| Formula | Symmetry | System | Method | Volume [Å³ per atom] | experiment |
|---|---|---|---|---|---|
| rhombohedral Zr2SnSrO6 | R3, rhombohedral | pressure: 8 GPa | DFT-HSE06 | 14 | - |
| HgS1−xTex (x = 0.619) | P3221, trigonal | random substitutional alloy | r2SCAN+rVV10 | 28 | - |
| monoclinic Si5Ge6C | Pm, monoclinic | - | DFT-PBEsol | 20 | - |
| orthorhombic Ag2GeS3 | Cmc21, orthorhombic | - | DFT-PBEsol | 22 | volume 22.06 Å³/atom (diffraction) |
| RbPmMo2O8 | P-3m1 | - | DFT-r2SCAN | 21 | - |
| rhombohedral ordered Hg0.25Zn0.75S | R3m, rhombohedral | - | Stillinger-Weber (force field) | 21 | - |
| cubic IrRbCs2Cl6 | Fm-3m, cubic | - | DFT-r2SCAN | 32 | - |
| L10 FeNi | P4/mmm, tetragonal | uniaxially strained by +1.5% along [100] | DFT-HSE06 | 12 | unstrained FeNi (P4/mmm): volume 11.49 Å³/atom (diffraction) |